Simulation summary

Within DFT (r2SCAN), Ti2ScO4 in I4/mmm is found to have a largest atom-resolved magnetic moment of 0.57 μ_B, a saturation magnetisation μ_0M_s of 0.00 T, an absolute value of the spin polarization at E_F of 0.0 % and an energy gain of the FM state over the most stable alternative spin configuration of -17.8 meV per magnetic atom. Within DFT (r2SCAN), ZrHgF6 in I41/amd is found to have a ΔH_f of -3.08 eV/atom. wurtzite Si0.5Ge0.5 (+1.2% biaxial strain in the (0001) plane) was studied in DFT-LDA, where its calculated bandgap energy equals 0.37 eV. As measured, Si0.5Ge0.5 (alloy, amorphous) has an optical gap of 1.45 eV (film, hydrogenated a-Si,Ge:H, about 50 at.% Ge, glow discharge, Tauc plot). Within DFT (r2SCAN), cesium hexachlorohafnate (Cs2HfCl6) in P-3m1 is found to have a V/N of 31.2 A^3/atom. gamma-CuTi-type AgTi was studied in DFT (r2SCAN), where its V/N equals 17.1 A^3/atom. Experimentally, AgTi (P4/mmm) has a volume of 17.17 Å³/atom (diffraction). Within DFT (PBEsol), AgCuGe2 in P-3m1 (remark: without LO-TO splitting) is found to have a maximum zone-center phonon frequency (no LO-TO splitting) of 220 cm^-1. Li2Ga5 in P4/mmm was studied in DFT (r2SCAN), where its V/N equals 16.5 A^3/atom. Within r2SCAN+rVV10, NbSe2Cl2 in C2/m is found to have a density ρ of 4.57 g/cm3, an energy relative to competing phases of -8 meV per atom and an E_coh of 4.12 eV/atom. Within DFT (r2SCAN), Rb2P3 in Fddd is found to have a ΔH_f of -0.57 eV/atom. CsTlO2 in R-3m was studied in DFT (r2SCAN), where its maximum eigenvalue of the hole effective-mass tensor equals 2.16 m0, its hole DOS mass equals 10.72 m0, its VB1–VB2 splitting at the VBM equals 0.09 eV and its minimum energy spacing between the highest and second-highest valence bands near the band edge equals 0.00 eV. Mo2Al3 in I4/mmm was studied in DFT (PBEsol), where its stiffness matrix element C33 equals 256.2 GPa, its stiffness matrix element C44 equals 100.0 GPa, its intraband plasma frequency ω_p (isotropic average) equals 4.349 eV, its free-carrier plasma energy in the ab plane equals 4.533 eV, its free-carrier plasma energy in the c direction equals 3.955 eV and its direction-averaged ρλ equals 12.13 10⁻¹⁶ Ω m². caesium iodide (CsI) in Fm-3m was studied in DFT (PBEsol), where its V/N equals 55.9 A^3/atom. In the lab, CsI (Pm-3m) shows a volume of 47.62 Å³/atom (diffraction).